[DFT-r2SCAN] Sc2ZnTiO6 (space group R-3, #148) (remark: without LO-TO splitting): highest zone-center phonon = 712 cm-1
[DFT-HSE06] Lu3CuO6 (space group P-1, #2) (remark: without LO-TO splitting): highest zone-center phonon = 656 cm-1
[DFT-r2SCAN] Cu2Sb (space group P4/nmm, #129) (remark: without LO-TO splitting): highest zone-center phonon = 193 cm-1
[DFT-r2SCAN] HgPbSe2 (space group Cm, #8), at 4 GPa (remark: without LO-TO splitting): highest zone-center phonon = 238 cm-1
[DFT-r2SCAN] AgNi2AlO4 (space group I-42m), on the lattice of AgZn2AlO4 (remark: doubtful: the run may have ended in a false, metastable or unconverged electronic or spin state; without LO-TO splitting): highest zone-center phonon = 695 cm-1
[DFT-r2SCAN] LiFeBr4 (space group I-4, #82) (remark: without LO-TO splitting): highest zone-center phonon = 303 cm-1
[DFT-HSE06] RbAuH2I4 (space group I222, #23), on the lattice of RbAgH2I4 (remark: without LO-TO splitting): highest zone-center phonon = 660 cm-1
[rVV10] Ti3S4Te2 (space group P-3m1) (remark: without LO-TO splitting): highest zone-center phonon = 353 cm-1
[DFT-PBEsol] La2FeGaC (space group P4/mmm) (remark: without LO-TO splitting): highest zone-center phonon = 697 cm-1
[MACE-MPA-0 (machine-learned potential)] LuAuOSe (space group Cmme, #67) (remark: without LO-TO splitting): highest zone-center phonon = 453 cm-1
[DFT-r2SCAN] Rb2MoO3(SeO3) (space group Pnma, #62) (remark: without LO-TO splitting): highest zone-center phonon = 949 cm-1
[DFT-PBEsol] Sr3PtO4 (space group I4/mmm, #139) (remark: without LO-TO splitting): highest zone-center phonon = 682 cm-1
[optB88-vdW] HgSnN2 (space group I-42d), on the lattice of CdSnN2 (remark: without LO-TO splitting): highest zone-center phonon = 630 cm-1
[PET-OMat-S (machine-learned potential)] GdYIr3Ga (space group R3m, #160), at 8 GPa (remark: without LO-TO splitting): highest zone-center phonon = 293 cm-1
[MACE-MPA-0 (machine-learned potential)] Sc4Co2Cu (space group R-3m, #166) (remark: without LO-TO splitting): highest zone-center phonon = 199 cm-1
[DFT-r2SCAN] NdCuW2O8 (space group P-1) (remark: has imaginary modes; without LO-TO splitting): highest zone-center phonon = 913 cm-1
[DFT-PBEsol] wurtzite CdO (space group P63mc) (remark: without LO-TO splitting): highest zone-center phonon = 436 cm-1 [expt.: CdO (rocksalt, Fm-3m): highest zone-centre phonon = 262 cm⁻¹ (infrared measurements)]
[PET-MAD-S 1.6 (machine-learned potential)] BaAlTe2F (space group P4/mmm, #123) (remark: without LO-TO splitting): highest zone-center phonon = 223 cm-1
[PET-MAD-S 1.6+D3(BJ) (machine-learned potential)] Ga4AlSb5 (space group R3m, #160) (remark: without LO-TO splitting): highest zone-center phonon = 326 cm-1
[DFT-r2SCAN] Mg2Cd3S5 (space group Imm2), +1% biaxial strain in the (100) plane (remark: without LO-TO splitting): highest zone-center phonon = 348 cm-1
[DFT-r2SCAN] CuP2O6 (space group C2/c, #15) (remark: without LO-TO splitting): highest zone-center phonon = 1313 cm-1
[DFT-r2SCAN] monoclinic AlNbO4 (space group C2/m, #12), +2% biaxial strain in the (001) plane (remark: without LO-TO splitting): highest zone-center phonon = 933 cm-1
[DFT-r2SCAN] VCo (space group Pm-3m) (remark: without LO-TO splitting): highest zone-center phonon = 236 cm-1
[PET-MAD-S 1.6 (machine-learned potential)] TaTi2Mo13 (space group P4/mmm) (remark: without LO-TO splitting): highest zone-center phonon = 265 cm-1